Simulation summary

r2SCAN meta-GGA predicts that GaFe10KGe2As2 (space group Pm, no. 6) has a volume of 15.2 Å³ per atom.

r2SCAN meta-GGA gives Zr32O9N27 (space group P31m, no. 157) a volume of 12.6 Å³ per atom.

r2SCAN meta-GGA predicts that AlSr2SbO5 (space group Pca21, no. 29) has a volume of 16.0 Å³ per atom.

HISS gives Hg3CdTe2Se2 (space group C2, no. 5) a volume of 31.5 Å³ per atom.

r2SCAN meta-GGA predicts that ZnRuY2C (space group P4/mmm, no. 123) has a volume of 19.0 Å³ per atom.

r2SCAN meta-GGA predicts that Al12Zn4Ca14O35 (space group F23, no. 196) has a volume of 12.6 Å³ per atom.

r2SCAN+rVV10 predicts that La6Co2Ni (space group P-31m) has a volume of 30.7 Å³ per atom.

DFT (PBEsol) predicts that Sn4Ag5 (space group I4/mmm, no. 139) has a volume of 20.4 Å³ per atom.

r2SCAN+U gives perovskite TiFeO3 a volume of 10.1 Å³ per atom. In the lab, TiFeO3 (R-3) shows a volume of 10.53 Å³/atom (diffraction).

SevenNet-l3i5 (machine-learned potential) gives AlLiK2H6 (space group Fm-3m, no. 225) a volume of 12.0 Å³ per atom.

r2SCAN0 predicts that SrSiO3 (space group Pm-3m, no. 221) ((001) in-plane biaxial strain of -1%) has a volume of 9.5 Å³ per atom. When unstrained SrSiO3 (C2/c) is measured, the volume is 14.87 Å³/atom (293 K, diffraction).

r2SCAN meta-GGA predicts that GaAuCaO4 (space group P212121, no. 19) has a volume of 13.3 Å³ per atom.

r2SCAN+rVV10 predicts that Tl2AsF5 (space group Cm, no. 8) has a volume of 17.1 Å³ per atom.

HSE06+D3(BJ) gives TiZr3Se2Te6 (space group P2/m, no. 10) ((001) in-plane biaxial strain of -1%) a volume of 25.7 Å³ per atom.

vdW-DF-cx predicts that Eu2O6S (space group C2/c, no. 15) has a volume of 12.4 Å³ per atom. In the lab, it shows a volume of 12.36 Å³/atom (diffraction).

DFT-LDA predicts that CdSe (space group P63/mmc, no. 194) has a volume of 22.0 Å³ per atom. As measured, CdSe (P63mc) has a volume of 28.05 Å³/atom (diffraction).